Task: estimate the r²SCAN result for CuInTiS4 (space group Imma).
Answer: energy above hull (E<sub>hull</sub>) 25 meV per atom, cohesive energy (E<sub>coh</sub>) 4.24 eV atom⁻¹, DOS(E<sub>F</sub>) 0.013 per eV per atom, Sommerfeld constant without mass enhancement 0.21 mJ/(mol K²) and crystallographic density D<sub>x</sub> 4.33 g cm⁻³

Task: estimate the PBEsol+DMFT result for rhombohedral TiInNi<sub>2</sub>O<sub>6</sub> (space group R3).
Answer: γ 66.37 mJ/(mol K²)

Task: estimate the PBEsol+DMFT result for HfNbCSb (space group P63mc).
Answer: γ 2.648 mJ/(mol K²)

Task: estimate the ab initio molecular dynamics (r²SCAN, at a learned potential's melting point) result for MnP-type nickel monosilicide (NiSi) (space group Pnma).
Answer: AIMD enthalpy change on melting 44.4 kJ/mol, relative volume change upon fusion 3.7 %, volume of the solid at the calculated melting point from ab initio molecular dynamics 12.51 A^3/atom, mass density of the liquid phase from first-principles molecular dynamics at the computed melting point 5.55 g cm⁻³, atom-averaged self-diffusivity of the melt at the predicted melting point from first-principles molecular dynamics 1.4 10⁻⁵ cm²/s and electronic DOS at E<sub>F</sub> of the melt from ab initio molecular dynamics at the calculated melting temperature 0.41 per eV and atom

Task: estimate the r²SCAN result for monoclinic SrAgO<sub>2</sub> (space group C2/m).
Answer: vib. entropy (50 K) 12.4 J/(mol K), vib. entropy (100 K) 36.0 J/(mol K), vib. entropy (200 K) 78.0 J/(mol K), vib. entropy (298 K) 110.4 J/(mol K), vib. entropy (600 K) 174.4 J/(mol K) and vib. entropy (1000 K) 224.4 J/(mol K)

Task: estimate the r²SCAN+rVV10 result for trigonal Rb<sub>3</sub>I<sub>2</sub>Cl (space group P-3m1).
Answer: vib. entropy (50 K) 81.0 J/(mol K), vib. entropy (100 K) 166.2 J/(mol K), vib. entropy (200 K) 264.0 J/(mol K), vib. entropy (298 K) 322.8 J/(mol K), vib. entropy (600 K) 427.2 J/(mol K) and vib. entropy (1000 K) 503.4 J/(mol K)

Task: estimate the r²SCAN result for tetragonal RhPdGa<sub>2</sub> (space group P4/mmm).
Answer: energy above hull (E<sub>hull</sub>) 64 meV per atom, cohesive energy (E<sub>coh</sub>) 4.43 eV atom⁻¹, DOS(E<sub>F</sub>) 0.37 per eV per atom, Sommerfeld constant without mass enhancement 3.52 mJ/(mol K²) and crystallographic density D<sub>x</sub> 10.28 g cm⁻³

Task: estimate the r²SCAN result for orthorhombic LaZnAl (space group Imm2).
Answer: energy above hull (E<sub>hull</sub>) 3 meV per atom, cohesive energy (E<sub>coh</sub>) 3.48 eV atom⁻¹, DOS(E<sub>F</sub>) 0.33 per eV per atom, Sommerfeld constant without mass enhancement 2.34 mJ/(mol K²) and crystallographic density D<sub>x</sub> 5.57 g cm⁻³

Q: What does PBEsol+DMFT at 600 K with a fixed double counting, paramagnetic give for cubic trimanganese silicide (Mn<sub>3</sub>Si) (space group Pm-3n) (double counting: fixed, bands: pbesol, kelvin: 600)?
A: The PM-state E<sub>gap</sub> (DMFT) is 0.0 eV, the mass enhancement m*/m from DFT+DMFT is 1.90, the DMFT Sommerfeld coefficient per mole of formula units is 34.9 mJ/(mol K²), the largest long-lived local moment of the paramagnet along a single axis from dynamical mean-field theory is 0.77 μ_B and the largest DMFT instantaneous local moment m<sub>inst</sub> along the spin quantisation axis is 2.09 μ_B.
Experimentally, Mn3Si (Fm-3m) has a band gap of 0 eV (metallic, no gap) and a Sommerfeld coefficient of 68.8 mJ/(mol K²) (roughly, at low temperatures, from the heat capacity, on a polycrystal).

Q: What does r²SCAN give for orthorhombic rubidium phosphate (Rb<sub>3</sub>PO<sub>4</sub>) (space group Pnma)?
A: The molar heat capacity at constant volume at 50 K is 64.0 J/(mol K), the molar heat capacity at constant volume at 100 K is 104.0 J/(mol K), the molar heat capacity at constant volume at 200 K is 136.0 J/(mol K), the molar heat capacity at constant volume at 298 K is 155.2 J/(mol K), the molar heat capacity at constant volume at 600 K is 182.4 J/(mol K) and the molar heat capacity at constant volume at 1000 K is 192.8 J/(mol K).

Q: What does r²SCAN give for orthorhombic CaY<sub>3</sub>Se<sub>4</sub> (space group Cmmm)?
A: The energy above hull (E<sub>hull</sub>) is 14 meV per atom, the cohesive energy (E<sub>coh</sub>) is 5.14 eV atom⁻¹, the DOS(E<sub>F</sub>) is 0.43 per eV per atom, the Sommerfeld constant without mass enhancement is 8.08 mJ/(mol K²) and the crystallographic density D<sub>x</sub> is 5.33 g cm⁻³.

Task: estimate the r²SCAN result for monoclinic dimanganese arsenide (Mn<sub>2</sub>As) (space group Pm).
Answer: energy above hull (E<sub>hull</sub>) 40 meV per atom, cohesive energy (E<sub>coh</sub>) 3.43 eV atom⁻¹, DOS(E<sub>F</sub>) 0.49 per eV per atom, Sommerfeld constant without mass enhancement 3.48 mJ/(mol K²) and crystallographic density D<sub>x</sub> 6.68 g cm⁻³

Task: estimate the r²SCAN result for tetragonal ordered Ba<sub>0.25</sub>Sr<sub>0.75</sub>Zn (space group P4/mmm).
Answer: energy above hull (E<sub>hull</sub>) 43 meV per atom, cohesive energy (E<sub>coh</sub>) 1.82 eV atom⁻¹, DOS(E<sub>F</sub>) 0.64 per eV per atom, Sommerfeld constant without mass enhancement 3.00 mJ/(mol K²) and crystallographic density D<sub>x</sub> 4.51 g cm⁻³

Task: estimate the r²SCAN result for orthorhombic SrMgNi (space group Immm).
Answer: energy above hull (E<sub>hull</sub>) 121 meV per atom, cohesive energy (E<sub>coh</sub>) 2.71 eV atom⁻¹, DOS(E<sub>F</sub>) 0.40 per eV per atom, Sommerfeld constant without mass enhancement 2.85 mJ/(mol K²) and crystallographic density D<sub>x</sub> 3.76 g cm⁻³

Q: What does r²SCAN give for trigonal Li<sub>3</sub>CeP<sub>2</sub> (space group P-3m1)?
A: The energy above hull (E<sub>hull</sub>) is 0.0 meV per atom, the cohesive energy (E<sub>coh</sub>) is 3.71 eV atom⁻¹, the DOS(E<sub>F</sub>) is 0.06 per eV per atom, the Sommerfeld constant without mass enhancement is 0.90 mJ/(mol K²) and the crystallographic density D<sub>x</sub> is 3.54 g cm⁻³.

Q: What does PBEsol+DMFT give for hexagonal MgNi<sub>2</sub>Te<sub>3</sub> (space group P6<sub>3</sub>22) (-1.6% biaxial strain in the (0001) plane)?
A: The γ is 11.784 mJ/(mol K²).

Q: What does r²SCAN give for tetragonal Y<sub>2</sub>NbRuSi<sub>2</sub> (space group P-4m2)?
A: The energy above hull (E<sub>hull</sub>) is 84 meV per atom, the cohesive energy (E<sub>coh</sub>) is 5.77 eV atom⁻¹, the DOS(E<sub>F</sub>) is 0.57 per eV per atom, the Sommerfeld constant without mass enhancement is 8.04 mJ/(mol K²) and the crystallographic density D<sub>x</sub> is 6.01 g cm⁻³.

Task: estimate the r²SCAN result for hexagonal Ca<sub>3</sub>BN<sub>3</sub> (space group P6<sub>3</sub>/m).
Answer: vib. entropy (50 K) 4.9 J/(mol K), vib. entropy (100 K) 23.8 J/(mol K), vib. entropy (200 K) 74.2 J/(mol K), vib. entropy (298 K) 119.7 J/(mol K), vib. entropy (600 K) 220.5 J/(mol K) and vib. entropy (1000 K) 303.8 J/(mol K)

Task: estimate the PBEsol+DMFT result for La4Ni2Zn2BC (space group I4/mmm).
Answer: γ 17.57 mJ/(mol K²)

Task: estimate the r²SCAN result for MgZn2O3 (space group Imm2).
Answer: molar heat capacity at constant volume at 50 K 18.0 J/(mol K), molar heat capacity at constant volume at 100 K 46.2 J/(mol K), molar heat capacity at constant volume at 200 K 90.6 J/(mol K), molar heat capacity at constant volume at 298 K 115.8 J/(mol K), molar heat capacity at constant volume at 600 K 139.8 J/(mol K) and molar heat capacity at constant volume at 1000 K 145.8 J/(mol K)

Q: What does r²SCAN+rVV10 give for monoclinic Ba<sub>2</sub>LaIn<sub>2</sub>Bi<sub>4</sub> (space group C2/m)?
A: The energy above hull (E<sub>hull</sub>) is 43 meV per atom, the cohesive energy (E<sub>coh</sub>) is 3.49 eV atom⁻¹, the DOS(E<sub>F</sub>) is 0.38 per eV per atom, the Sommerfeld constant without mass enhancement is 8.01 mJ/(mol K²), the crystallographic density D<sub>x</sub> is 7.48 g cm⁻³ and the formation energy E<sub>f</sub> calculated with spin–orbit coupling (SOC) is -0.797 eV atom⁻¹.

Task: estimate the r²SCAN result for trigonal NaAgRhCl<sub>6</sub> (space group P-31c).
Answer: energy above hull (E<sub>hull</sub>) 60 meV per atom, cohesive energy (E<sub>coh</sub>) 2.88 eV atom⁻¹, DOS(E<sub>F</sub>) 0.51 per eV per atom, Sommerfeld constant without mass enhancement 10.80 mJ/(mol K²) and crystallographic density D<sub>x</sub> 3.65 g cm⁻³

Task: estimate the r²SCAN result for Mn3P (space group Cmcm).
Answer: energy above hull (E<sub>hull</sub>) 2 meV per atom, cohesive energy (E<sub>coh</sub>) 3.68 eV atom⁻¹, DOS(E<sub>F</sub>) 0.32 per eV per atom, Sommerfeld constant without mass enhancement 3.04 mJ/(mol K²) and crystallographic density D<sub>x</sub> 6.30 g cm⁻³
When Mn3P (I-4) is measured, the Sommerfeld coefficient is 104 mJ/(mol K²) and the density is 6.698 g/cm³ (X-ray).

Task: estimate the PBEsol+DMFT result for monoclinic Hf<sub>2</sub>Nb<sub>7</sub> (space group C2/m).
Answer: γ 32.805 mJ/(mol K²)